Computed values

zinc-blende mercuric sulfide ([110] axis strained uniaxially by +3.6%) was studied in DFT (r2SCAN), where its atomic volume equals 26 Å^3/atom. In the lab, unstrained HgS (F-43m) shows a volume of 25.05 Å³/atom (diffraction). Within DFT (r2SCAN), CaAgAu2 (space group #63) is found to have a Ca-site Vzz of -0.53 ×10²¹ V/m², a Ca quadrupolar asymmetry parameter ηQ of 0.16, an abs(CQ) for Ca of 0.525 MHz, a highest zero-field quadrupole resonance frequency of the Ca nuclei of 0.112 MHz, an Ag-site Vzz of 3.53 ×10²¹ V/m² and an Ag quadrupolar asymmetry parameter ηQ of 0.46. Within r²SCAN+rVV10, La2InGaTe5 (space group Cmc21) is found to have a gallium 4s occupation number per atom of 1.2, a mean energy of the filled gallium 4s states measured from the Fermi level of -7.20 eV, a gallium 4p occupation number per atom of 1.8, a tellurium 5s occupation number per atom of 1.7, a mean energy of the filled tellurium 5s states measured from the Fermi level of -11.64 eV and a tellurium 5p occupation number per atom of 4.4. Within DFT (r2SCAN), SrPb5Se6 (space group C2/m) is found to have a harmonic mean of the directional hole effective masses of 0.333 m_e. Mg8CuGa2 (space group #12) was studied in DFT (r2SCAN), where its nearest-neighbour Mg–Cu distance equals 2.68 angstrom and its nearest-neighbour Mg–Ga distance equals 2.78 angstrom. Within DFT (r2SCAN), skutterudite Co2Ge3Te3 (space group R-3) is found to have an energy above the convex hull of 0.0 meV per atom, an E_coh of 3.63 eV per atom, a volumetric mass density of 7.20 g/cc and a formation enthalpy with spin-orbit coupling of -0.141 eV per atom. Within HSE06 + spin-orbit coupling, Sb2S3 (antimony(III) sulfide) (space group #12) is found to have an intrinsic Seebeck coefficient at 900 K of -432 μV K⁻¹. Na3YBr6 (sodium yttrium bromide) (space group #14) was studied in r²SCAN+rVV10, where its DOS effective mass md* of the conduction band equals 8.5 m_e, its effective density of states for electrons at T = 300 K equals 6.3e+20 cm^-3, its energy of the next conduction band above the lowest one equals 0.00 eV, its effective mass of a hole (m*h) equals 2.5 m_e, its density-of-states mass md* for holes equals 3.1 m_e and its effective DOS Nv (T = 300 K) equals 1.4e+20 cm^-3. A Cl atom occupying an O lattice site in Bi2Mo3O12 (dibismuth trimolybdenum dodecaoxide) (space group #14) (Wyckoff position 4e at (0.38, 0.21, 0.43)) was studied in r²SCAN with HSE06 band edges (remark: further charges may be stable), where its unpaired-electron count n_unp at a net charge of +1 equals 0.00 and its unpaired-electron count n_unp at a net charge of 0 equals 1. LaRu3B2 (space group #191) was studied in Meep, on r²SCAN, where its extinction ratio of the wire-grid polariser at a wavelength of 365 nm equals 39.5 dB and its WGP transmittance at 365 nm equals 63 %. Within r²SCAN+U, MgVSiO5 (space group #1) is found to have an energy above the convex hull of 46 meV per atom and a volumetric mass density of 3.69 g/cc. Ir3PtGe6 (space group #146) was studied in DFT (r2SCAN), where its formation energy equals -0.2 eV per atom.